Q: What does LDA give for As1 Ta1 (I41md) (remark: without LO-TO splitting)?
A: The highest Γ-point phonon frequency is 262 1/cm.
In experiments on As1 Ta1 (I41md), the highest zone-centre phonon is 260.9 cm⁻¹ (non-centrosymmetric body-centred tetragonal, single crystal, 300 K, polarized Raman scattering).

Task: estimate the r2SCAN result for ordered Cd0.25Zn0.75Se0.75Te0.25 (Pmm2) (remark: without LO-TO splitting).
Answer: highest Γ-point phonon frequency 221 1/cm